Calculated properties

Experiment gives WC (Fm-3m) a band gap of 0 eV (cubic, a metal, no gap). optB88-vdW predicts that beta-tungsten monocarbide has a calculated bandgap energy of 0.00 eV. r²SCAN gives Ti5Al2Sb (#140) a ΔE_f of -0.39 eV per atom. r2SCAN+rVV10 predicts that C17H17BrClNO3 (#2) has an E_above_hull of 232 meV/atom, an atomisation energy per atom of 4.86 eV per atom and a crystal density of 1.66 g cm⁻³. HSE predicts that TiHf4AlC2 (#187) has a V/N of 16.7 Å^3/atom. r²SCAN gives Hf2WB6 (P6/mmm) a net magnetic moment μ of 0.05 μB per atom. r²SCAN predicts that Sc3Ru2Zn (#123) has a ΔE_f of -0.57 eV per atom. Experiment gives Ti (P63/mmc) a volume of 17.64 Å³/atom (diffraction). GGA-PBEsol gives Ti (titanium) (#70) a V/N of 16.6 Å^3/atom. r²SCAN predicts that V3GeN (#63) has a plasma energy of 3.50 eV, a root mean square (RMS) electron velocity on the Fermi surface of 2.67 ×10⁵ m/s, a figure of merit ρ_0λ of 12.1 ×10⁻¹⁶ Ω m², a ħω_p,min of 3.34 eV, an ω_p,max of 3.65 eV and a resistivity × MFP along the best axis of 11.2 ×10⁻¹⁶ Ω m².